DFT results

r2SCAN meta-GGA predicts that CsAgO2 (Cmcm) has a cell volume per atom of 24.2 Å³ per atom.
DFT (PBE) predicts that Mg2NCl (R-3m) has a cell volume per atom of 14.3 Å³ per atom.
DFT (PBEsol) predicts that TiHfCN (P3m1) has a minimum optical phonon frequency ω_min at the Γ point (imaginary modes negative) of 197.1 cm^-1, a phonon-limited in-plane resistivity ρab at room temperature of 43.85 uOhm cm, a ρc (phonon-limited, 300 K) of 22.38 uOhm cm, a λep of 0.655 and an electron mean free path at room temperature of 4.412 nm.
DFT (PBEsol) gives a sheet of ZrS2 (+3% biaxial strain in its plane) an average nearest-neighbour interatomic distance of 2.601 Å, a height difference Δz between the highest and lowest atoms of 3.082 Å, a smallest first-neighbour distance of zirconium of 2.601 Å and a longest Zr–neighbour distance in the first coordination sphere of 2.601 Å.
DFT (PBEsol) gives LuNiSn4 (Cmcm) a volumetric mass density of 8.93 g/cm3 and a density of states at the Fermi level of 0.35 per eV per atom.
DFT (PBE) predicts that wurtzite zinc sulphide has a volumetric mass density of 4.01 g/cm3, an energy above the lowest-energy combination of other phases of -540 meV atom⁻¹ and a crystal binding energy relative to isolated atoms of 2.90 eV atom⁻¹. Measurements on ZnS (P63mc) find a density of 4.09 g/cm³ (wurtzite 2H, X-ray density). Measurements on ZnS (phase not stated) find a cohesive energy of 147 kcal/mol (four-coordinate structure).
r2SCAN meta-GGA predicts that AgCuRu (P3m1) has a cell volume per atom of 14.1 Å³ per atom.
r2SCAN meta-GGA gives Li3NbS4 (P-43m) a calculated Kane energy EP of the lowest direct interband transition of 0.00 eV.
DFT (PBE) predicts that AuIrF8 (P21) has a cell volume per atom of 20.4 Å³ per atom.
evGW0 from PBE gives Rb2KH2(BH4) (P3m1) a smallest direct gap from eigenvalue self-consistent GW0 of 6.46 eV.
r2SCAN+rVV10 gives MoO(PO4) (P4/n) a volumetric mass density of 4.32 g/cm3, an energy above the lowest-energy combination of other phases of -21 meV atom⁻¹ and a crystal binding energy relative to isolated atoms of 5.67 eV atom⁻¹. Measurements on it find a density of 4.19 g/cm³ (single crystal, X-ray density, X-ray diffraction).
r2SCAN meta-GGA predicts that B2 AlRu has a cell volume per atom of 13.3 Å³ per atom. Experimentally, AlRu (Pm-3m) has a volume of 13.39 Å³/atom (diffraction).
r2SCAN meta-GGA predicts that Rb3Na2Os2O11 (P1) has a volumetric mass density of 4.60 g/cm3 and a crystal binding energy relative to isolated atoms of 4.30 eV atom⁻¹.
DFT-LDA gives the (101) surface of CoNiSi4 (P4/mmm) (9.2 Å film) (remark: doubtful: it includes the strain energy of another functional's geometry) a surface energy γ of 1.68 J m-2.
DFT (PBEsol) predicts that zinc-blende ZnSe (F-43m) (-0.8% uniaxial deformation along [001]) has an orientation-averaged phonon thermal conductivity at room temperature of 20.32 W/m·K, a lattice thermal conductivity κ⊥ (normal to c) at room temperature of 20.34 W/m·K, a lattice thermal conductivity κL along c at room temperature of 20.30 W/m·K and an average κL at room temperature (isotopically pure) of 21.40 W/m·K. Experimentally, unstrained ZnSe (F-43m) has a thermal conductivity of 18 W/(m K) (300 K, CVD material).
r2SCAN meta-GGA gives LiEu2CuSb2 (Pmmn) a volumetric mass density of 6.72 g/cm3, an energy above the lowest-energy combination of other phases of 22 meV atom⁻¹, a crystal binding energy relative to isolated atoms of 3.44 eV atom⁻¹ and a density of states at the Fermi level of 0.14 per eV per atom.